Computed values

With r2SCAN+rVV10, we obtain for KAsF6 in R3m, no. 160 a volume of 16.1 Å^3/atom. In experiments on KAsF6 (R-3), the volume is 14.17 Å³/atom (291 K, diffraction).
Calculations on La2Au in Pnma, no. 62 with DFT (r2SCAN) yield a volume of 30.6 Å^3/atom.
With r2SCAN+rVV10, we obtain for NiSe6I2 in P-1, no. 2 a volume of 28.9 Å^3/atom.
Calculations on Sb2As2S5I2 in C2 with r2SCAN+rVV10 yield a volume of 28.3 Å^3/atom.
Calculations on Ba2Mn2NiSb4 in P4mm with DFT (r2SCAN) yield a volume of 27.3 Å^3/atom.
Calculations on T-La2CuO4 in I4/mmm, no. 139 with r2SCAN+rVV10 yield a volume of 13.3 Å^3/atom. When La2CuO4 (Cmce) is measured, the volume is 13.63 Å³/atom (diffraction).
With DFT (r2SCAN), we obtain for MnTi3N4 in I4/mmm, no. 139 a volume of 9.5 Å^3/atom.
Calculations on AgPt in P4/mmm, no. 123 with EAM (force field) yield a volume of 15.3 Å^3/atom.